Computed values

| Crystal | Symmetry | System | Theory | Remark | Result | expt. |
|---|---|---|---|---|---|---|
| alpha-sodium metavanadate | C2/c, No. 15 | - | DFT (PBE) | - | energy of formation -2.33 eV/atom | formation enthalpy -1148 kJ/mol (298 K, Barin's thermochemical tables) |
| GeSeS | P-4m2 | - | SOGGA11-X | - | calculated band gap 2.75 eV | - |
| Co8NiAg | P3m1, No. 156 | +3% biaxial strain in the (11-20) plane | SevenNet-0 (machine-learned potential) | - | energy relative to the unstrained cell 16.65 meV/atom; mean in-plane stress, positive in tension 7.437 GPa | - |
| LaMnSbO6 | P312, No. 149 | at 6 GPa | PBEsol+U | - | mean electron mass 1.67 m_e | - |
| CuAlSiSe4 | I-4, No. 82 | n-type conduction | r2SCAN+SOC | - | highest power factor over relaxation time (with a coefficient of at least 100 microvolt per K, 300 K) 9.7 ×10¹⁰ W/(m K² s) | - |
| B19 WIr | - | -0.8% biaxial strain in the (001) plane | DFT (PBEsol) | - | lowest optical phonon at the zone centre (negative if imaginary) 108.0 cm⁻¹ | - |
| Hf2CS | R3m, No. 160 | - | DFT (r2SCAN) | metallic, and in good metals electrons carry most of the heat | bulk over shear modulus 1.38; longitudinal sound speed 5.69 km/s; transverse sound speed 3.45 km/s; mean sound speed 3.81 km/s; Debye temperature 462 K; minimum lattice thermal conductivity 1.2 W/(m K) | - |
| Ca2ZnAl | P4/mmm | - | DFT (r2SCAN) | - | states at the Fermi level 0.41 per eV per atom | - |
| Sr2ZnPBi | Cmc21, No. 36 | - | SOGGA11 | - | energy of formation -0.90 eV/atom | - |
| NaSnP | P63mc | - | hybrid DFT (HSE06) | - | electronic permittivity 8.97; refractive index 2.99; birefringence 0.603; reflectance below the gap 0.249; electronic polarisability 13.1 Å³ per formula unit | - |
| calcium hexafluoroplumbate | R-3, No. 148 | - | DFT (r2SCAN) | doubtful: two programs disagree under PBEsol | lowest optical phonon at the zone centre (negative if imaginary) 91.01 cm⁻¹ | - |
| Al3PAs2 | P63mc, No. 186 | - | GFN1-xTB (tight binding) | - | lowest optical phonon at the zone centre (negative if imaginary) 37.29 cm⁻¹ | - |
| Zr11Co4In9 | Cmmm | - | DFT (r2SCAN) | - | electrons per atom (filled shells, In 5p) 2.3; band centre from the Fermi level (filled shells, In 5p) -2.83 eV | - |
| Gd5Sc3O12 | R-3, No. 148 | site: Gd1 | an estimate of Ce³⁺'s light (PBEsol ΔSCF and a learned potential's force constants) | - | estimated Stokes shift of Ce³⁺ 0.38 eV; estimated width of each of Ce³⁺'s two emission bands at 300 K 267 meV | - |
| Na3LaU2Se6 | C2/m | - | r2SCAN+rVV10 | - | mean electron mass 0.32 m_e | - |
| NiPtZn2 | P4/mmm | - | DFT (r2SCAN) | - | bulk modulus 182 GPa | - |
| Cs2MoI4Cl2 | P-1, No. 2 | - | r2SCAN+U+rVV10 | - | energy above hull 92 meV/atom; density 4.59 g/cm³; formation energy with spin-orbit coupling -1.214 eV/atom | - |
| RhPd2Be3 | P4/mmm, No. 123 | - | DFT (r2SCAN) | - | states at the Fermi level per eV per atom of its element (Rh 4d) 0.16; states at the Fermi level per eV per atom of its element (Pd 4d) 0.094 | - |
| Ti4N3 | R-3m, No. 166 | - | DFT (r2SCAN) | - | colour CIELAB (L*) 80; colour CIELAB (a*) 1; colour CIELAB (b*) 7; colour CIELAB (C*) 7 | - |
| V2Mo3H | I-4m2 | (118) surface | DFT (r2SCAN) | - | surface energy 2.93 J/m2 | - |
| Sr2Mg2Zn2Si3Ge | C2 | on the lattice of Sr2Mg2Au2Si3Ge | PET-MAD-S 1.6 (machine-learned potential) | - | lowest optical phonon at the zone centre (negative if imaginary) 90.99 cm⁻¹ | - |
| TiV2Se6 | C2/m | sheet, 1 layer | HSE06+D3(BJ) | - | calculated band gap 0.00 eV | - |
| Na4Au2SbP | Amm2, No. 38 | - | r2SCAN shifted to the HSE06 gap | - | calculated onset above band gap 0.32 eV; onset of direct absorption at 10 per μm 1.26 eV; efficiency of an ideal solar cell 0.5 μm thick by direct absorption 20.7 % | - |
| Hf2TaTe6 | C2/m, No. 12 | - | r2SCAN+rVV10 | - | unscreened plasma energy of free electrons 3.06 eV; least unscreened plasma energy over polarisations 0.91 eV; lowest plasmon 17.76 eV; sunlight absorbed by an opaque piece 59 %; daylight through a 10 nm film 64 %; width of hyperbolic range 0.33 eV | - |
| Ba8RhPt2In | P2/m, No. 10 | - | DFT (r2SCAN) | - | mean Bader basin volume (Ba) 41.8 Å³; mean Bader basin volume (Rh) 46.5 Å³; mean Bader basin volume (Pt) 50.2 Å³; mean Bader basin volume (In) 76.5 Å³ | - |
| RbLiO(101) | Pnma, No. 62 | terminated by 2 Rb, with O beneath, from the bulk band edges | DFT (r2SCAN) | - | surface electron affinity -0.42 eV | - |
| Ca2IrPd3Ge4 | P-4m2 | - | DFT (r2SCAN) | - | field gradient Vzz (Ca) 0.70 ×10²¹ V/m²; field gradient's asymmetry (Ca) 0.40; quadrupole coupling size (Ca) 0.692 MHz; highest NQR line (Ca) 0.146 MHz | - |
| Cd2TeSe | I-42d | Cd vacancy, in the growth that favours it most | r2SCAN+rVV10 with HSE06 band edges | - | formation energy with Fermi level at valence band top (charge +3) 1.79 eV; formation energy with Fermi level at valence band top (charge +2) 1.51 eV; formation energy with Fermi level at valence band top (charge +1) 2.41 eV; formation energy with Fermi level at valence band top (charge 0) 1.87 eV; formation energy with Fermi level at valence band top (charge -1) 2.49 eV; formation energy with Fermi level at valence band top (charge -2) 3.14 eV | - |
| YLF (YLF) | - | - | DFT (r2SCAN) | - | energy of formation -4.06 eV/atom | - |
| VPd7 | I4/mmm, No. 139 | +1% uniaxial strain along [110] | optB88-vdW | - | calculated band gap 0.00 eV | - |
| amorphous Si0.61Y0.39O1.805 | - | - | r2SCAN+rVV10 | a learned potential made the glass; this method failed its lab check; its conductivities tend to be low | Allen-Feldman thermal conductivity at 300 K 0.729 W/(m K); thermal diffusivity at 300 K 0.359 mm²/s | - |
| gamma-copper(I) bromide | - | - | r2SCAN+D3 | - | calculated least direct gap 0.95 eV | band gap 2.94 eV (cubic, 300 K, direct) |